rock-salt SnAs (Fm-3m) | DFT (PBEsol) | atomic volume: 23.4 A^3/atom
ordered Zr₀.₅Ti₀.₅N (R-3m, rhombohedral) | DFT (r2SCAN) | atomic volume: 10.8 A^3/atom
lead formate (Fmm2, orthorhombic) | DFT (r2SCAN) | atomic volume: 15.0 A^3/atom
cristobalite-type BAsO4 (I-4) | hybrid DFT (HSE06) | atomic volume: 11.6 A^3/atom; vs observed: volume = 11.26 Å³/atom (diffraction)
Se₂S₆I₂ (P2/c, monoclinic) | r2SCAN+D4 | atomic volume: 32.0 A^3/atom
W₂ZrMnI₁₂ (P2/m, monoclinic) | r2SCAN+U+rVV10 | atomic volume: 37.9 A^3/atom
NbGeSb (P4/nmm, tetragonal) | r2SCAN+rVV10 | atomic volume: 18.9 A^3/atom
Be₃SrP₃ (P4₂mc, tetragonal) | DFT (r2SCAN) | atomic volume: 16.5 A^3/atom